Simulation summary

Calculations on SrAu3Si in I4mm with r²SCAN yield a cell volume per atom of 21 Å³ per atom.

Calculations on ZrMo₂O₈ in C2/c, No. 15 (-1.5% strain applied along the [001] axis) with PET-OMAD-S (machine-learned potential) yield a cell volume per atom of 13 Å³ per atom. Measurements on unstrained ZrMo2O8 (C2/c) find a volume of 13.00 Å³/atom (diffraction).

Calculations on NbMnCoPt in Pmmm with r²SCAN yield a cell volume per atom of 14 Å³ per atom.

Calculations on Ca₂FePt₃Si₄ in P4̄m2, No. 115 with r²SCAN yield a cell volume per atom of 17 Å³ per atom.